Tl4UO5 in I4/m
functional: HSE06
calculated E_gap: 2.48 eV

GaBPSb in P3m1, +1% (0001) biaxial strain
functional: GLLB-SC
calculated E_gap: 1.11 eV

tetrataenite (NiFe), -3% (001) biaxial strain
functional: PBE
calculated E_gap: 0.00 eV

Mo2SSe3, 2D sheet, uniaxially strained by +1.6% along a shortest lattice vector
functional: r2SCAN
calculated E_gap: 1.65 eV

TiMnGe in Pnma
functional: r2SCAN
calculated E_gap: 0.00 eV

rocksalt NaF
functional: PW91
calculated E_gap: 6.38 eV
measured: optical gap 10.71 eV

TlAlSe2 in I4/mcm
functional: HSE06+D3
calculated E_gap: 0.85 eV

CrS in Pbcm
functional: HSE06
calculated E_gap: 0.34 eV

KPF6 in Cmc2_1
functional: HSE06
calculated E_gap: 10.08 eV

AgAuBr4 in P2/c
functional: HSE06
calculated E_gap: 1.05 eV

cubic diamond (C), -0.8% (001) biaxial strain
functional: RPBE
calculated E_gap: 3.99 eV
measured: unstrained C (diamond, Fd-3m): band gap 5.47 eV

KGaSbH in P6_3mc
functional: HSE06
calculated E_gap: 1.54 eV

In6MoO12 in R-3
functional: HSE06
calculated E_gap: 3.67 eV

Al2InN3 in P-3m1, same cell size and shape as Sc2InN3
functional: HSEsol
calculated E_gap: 2.05 eV

TlBi3O4Cl2 in Amm2
functional: r2SCAN
calculated E_gap: 2.08 eV

TiH2 in I4/mmm, same cell size and shape as HfH2
functional: r2SCAN
calculated E_gap: 0.00 eV
measured: unstrained TiH2 (Fm-3m): band gap 0 eV (metallic, no gap)

Na3DyCl6 in P2_1/c
functional: HSE06
remark: 4f levels left out
calculated E_gap: 6.76 eV

ZrCoSb in F-43m, same cell size and shape as TiCoSb
functional: PBEsol
calculated E_gap: 1.12 eV

diamond cubic Si in Fd-3m
functional: PW91
calculated E_gap: 0.63 eV
measured: band gap 1.12 eV (adamantine, 300 K)

ZnIr2Se4 in Fd-3m
functional: HSE06
calculated E_gap: 1.65 eV

zincblende BP in F-43m, external pressure of 12 GPa
functional: GW (G₀W₀@PBE)
calculated E_gap: 1.86 eV
measured: BP (adamantine, F-43m) at ambient pressure: band gap 2.0 eV (300 K)

AcTaO4 in C2/c
functional: HSE06
calculated E_gap: 6.25 eV

Tl4BaI6 in P4/mmm
functional: G0W0 with spin-orbit coupling
calculated E_gap: 2.67 eV

Li5NS in P-6m2
functional: r2SCAN+rVV10
calculated E_gap: 1.90 eV

KCuTiI6 in R3
functional: HSE06
calculated E_gap: 1.57 eV

K2Ag3InTe4 in P4_2/nnm
functional: HSEsol
calculated E_gap: 1.33 eV

Zn2Be5Se2I10 in P1
functional: HSE06
calculated E_gap: 3.97 eV

LiCoSiO4 in Imma
functional: r2SCAN
calculated E_gap: 2.07 eV

InGa2AlO6 in Cm, +1.5% biaxial strain parallel to (100), zero out-of-plane strain
functional: PBEsol
calculated E_gap: 1.70 eV

Ca5SiAs2 in Cmcm
functional: HSE06
calculated E_gap: 0.00 eV

bcc Ta, +1% (001) biaxial strain
functional: r2SCAN
calculated E_gap: 0.00 eV
measured: unstrained Ta (Im-3m): band gap 0 eV (a metal, no gap)

ReTc2C in P-6m2
functional: r2SCAN
calculated E_gap: 0.00 eV